First-principles data

At the DFT-r2SCAN level, monoclinic Mn3 Sc2 Si1 (C2) shows a largest on-site spin moment (sphere-integrated) of 3.38 μB.
At the DFT-r2SCAN level, orthorhombic Ce1 In2 Pd3 (Pnma) shows a largest on-site spin moment (sphere-integrated) of 0.93 μB and an energy of the most stable non-altermagnetic spin configuration with respect to the most stable altermagnetic one of -0.3 meV per magnetic atom.
At the DFT-r2SCAN level, tetragonal Ga1 Si2 Sr5 (I4/mcm) shows a largest on-site spin moment (sphere-integrated) of 0.44 μB.
According to r2SCAN+U, tetragonal Ba2Cu2Cm2Ti2O11 (P4/mmm) has a largest on-site spin moment (sphere-integrated) of 6.66 μB.
At the r2SCAN+rVV10 level, monoclinic Li2 Np1 Rb2 Se4 (C2/m) shows a largest on-site spin moment (sphere-integrated) of 3.05 μB.
In the lab, Fe2 O5 Sr3 (Immm) shows an ordered moment of 2.76 μB (for Fe, at 1.4 K, by neutron diffraction, on a powder). At the r2SCAN+U level, orthorhombic Fe2 O5 Sr3 (Immm) shows a largest on-site spin moment (sphere-integrated) of 3.37 μB.
At the r2SCAN+U level, Mn8O10Cl3 (P1) shows a largest on-site spin moment (sphere-integrated) of 4.53 μB.
At the DFT-r2SCAN level, orthorhombic ordered CoSb0.5As0.5 (Pmmn) shows a largest on-site spin moment (sphere-integrated) of 0.61 μB.
As measured, FePO4 (Pnma) has an ordered moment of 4.15 μB (for Fe, at 2 K, by neutron diffraction, on a powder). At the r2SCAN+U level, olivine FePO4 (Pnma) shows a largest on-site spin moment (sphere-integrated) of 3.97 μB, an average spin splitting in the highest 1 eV of occupied states of 0.021 eV, an avg. spin splitting (CBM to CBM + 1 eV) of 0.003 eV and an energy of the most stable non-altermagnetic spin configuration with respect to the most stable altermagnetic one of 6.7 meV per magnetic atom.
According to DFT-r2SCAN, triclinic As4 O20 Zr3 (P-1) has a largest on-site spin moment (sphere-integrated) of 0.64 μB.
According to DFT-r2SCAN, rhombohedral N12 Np1 Pa6 (R-3) has a largest on-site spin moment (sphere-integrated) of 1.11 μB.
According to r2SCAN+U, BaSrCrAmO6 (C2/c) has a largest on-site spin moment (sphere-integrated) of 4.00 μB and an energy of the most stable non-altermagnetic spin configuration with respect to the most stable altermagnetic one of -11 meV per magnetic atom.